First-principles data

GdVO₄ (gadolinium vanadate) (P2/c, monoclinic), on the lattice of GdTaO4 | SCAN+rVV10 | magnetic moment per atom: 1.2 μB/atom
CaCd3I8 (R-3m) | r2SCAN+rVV10 | average Bader charge of Ca: 1.51 e | average Bader charge of Cd: 0.90 e | average Bader charge of I: -0.53 e
Ba₂NBr (R3̄m, rhombohedral) | r2SCAN+rVV10 shifted to the HSE06 gap | n∞: 2.21 | high-frequency relative permittivity: 4.88 | real refractive index (589 nm): 2.39 | long-wavelength Δn: 0.006 | optical birefringence at 589 nm: 0.006 | direct-transition absorption onset at α = 1 × 10⁴ cm⁻¹: 2.41 eV
Ca₂CuP (P2₁/m, monoclinic) | r2SCAN | bandgap (r2SCAN, SOC not included): 0.07 eV
Cr₃V(PO₄)₆ (P1, triclinic) | r2SCAN+U | single-crystal elastic constant C45: -2.2 GPa | single-crystal elastic constant C46: -2.5 GPa | single-crystal elastic constant C56: 6.1 GPa
LaCu2Au4 (I4/mmm) | r2SCAN | Vzz(Cu): 0.19 ×10²¹ V/m² | asymmetry parameter of the electric field gradient at Cu: 0.00 | magnitude of CQ(Cu): 1.03 MHz | highest ν_NQR(Cu): 0.513 MHz
Na3OI (Pm-3m) | PBEsol | a-axis lattice constant: 4.672 Å | ρ_calc: 3.451 g cm⁻³ | average nearest-neighbour interatomic distance: 2.529 Å; vs experiment: a = 4.689 Å (295 K, powder X-ray diffraction)
K₂PaF₇ (potassium heptafluoroprotactinate(V)) (C2/c, monoclinic) | r2SCAN | computed minimum vertical gap between the valence and conduction bands: 4.63 eV | computed SOC-corrected band gap: 4.31 eV
ScNbN2 (P63/mmc) | r2SCAN | bulk modulus B: 279 GPa
Ta₃Al₅ (Cmmm, orthorhombic) | PBEsol | volume per atom: 16 A^3/atom
BaSiH₆ (R3̄m, rhombohedral) | r2SCAN | volume per atom: 11 A^3/atom
junitoite (CaZn₂Si₂O₇·H₂O) | r2SCAN | Vzz(Ca): 1.81 ×10²¹ V/m² | asymmetry parameter of the electric field gradient at Ca: 0.84 | magnitude of CQ(Ca): 1.78 MHz | highest ν_NQR(Ca): 0.353 MHz | Vzz(Zn): -3.11 ×10²¹ V/m² | asymmetry parameter of the electric field gradient at Zn: 0.74
molybdenum diselenide (0001) with a SrMg₂Bi₂ (0001) overlayer | r2SCAN+rVV10 | ideal work of separation: 0.394 J/m² | shortest film–substrate distance: 2.90 Å
Sc₃Ru (Immm, orthorhombic) | r2SCAN | average QTAIM atomic volume of Sc: 15.6 Å^3 | average QTAIM atomic volume of Ru: 34.7 Å^3
Ta₂GaGe (P6₃/mmc, hexagonal) | PET-OMat-S (machine-learned potential) (remark: without LO-TO splitting) | highest Γ-point phonon frequency: 272 cm^-1
CoPtNiSi3 (Pmm2), -3.6% uniaxial strain along [100], other dimensions held | PBEsol | electronic DOS in a window of about ±0.2 eV centered on the Fermi energy: 0.526 states/eV per atom | energy relative to the unstrained structure: 12.03 meV per atom | σ_uniaxial (tensile > 0): -8.156 GPa
Ba₆Al₂O₈(O₂) (I4/m, tetragonal), (112) surface plane | r2SCAN | surface energy: 0.6 J/m²
MgSb₂(PO₄)₂(OH)₂(101̄) surface (P1, triclinic) | r2SCAN | surface energy: 0.4 J/m²
Sr₃GeN₃ (R3̄, rhombohedral), point defect Sn_Ge, 1 in 6 | r2SCAN+D3(BJ) | substitutional energy: 0.8 eV
BaPd₂Zn₂ (I4/mmm, tetragonal) | r2SCAN | interband part of Im ε(ω) at a photon energy of 0.5 eV: 55 | interband part of Im ε(ω) at a photon energy of 0.75 eV: 64 | interband part of Im ε(ω) at a photon energy of 1 eV: 45 | interband part of Im ε(ω) at a photon energy of 1.25 eV: 22 | interband part of Im ε(ω) at a photon energy of 1.5 eV: 14 | interband part of Im ε(ω) at a photon energy of 2 eV: 12
Mg2FeF6 (P42/mnm) | r2SCAN+U | bulk modulus B: 107 GPa
TlBa₂SbO₆ (Fm3̄m, cubic), hole carriers | HSE06 with spin–orbit coupling | thermopower S with 1e+18 carriers/cm³ at 300 K: 686 μV K⁻¹ | thermopower S with 1e+19 carriers/cm³ at 300 K: 488 μV K⁻¹ | thermopower S with 1e+20 carriers/cm³ at 300 K: 292 μV K⁻¹ | thermopower S with 1e+21 carriers/cm³ at 300 K: 129 μV K⁻¹
chalcopyrite lithium indium telluride | r2SCAN | bulk modulus B: 26 GPa
inverse spinel magnesium orthotitanate (Imma, orthorhombic), -1.5% biaxial strain in the (010) plane | PBEsol (remark: doubtful) | directionally averaged hole effective mass (harmonic mean): 1.682 m0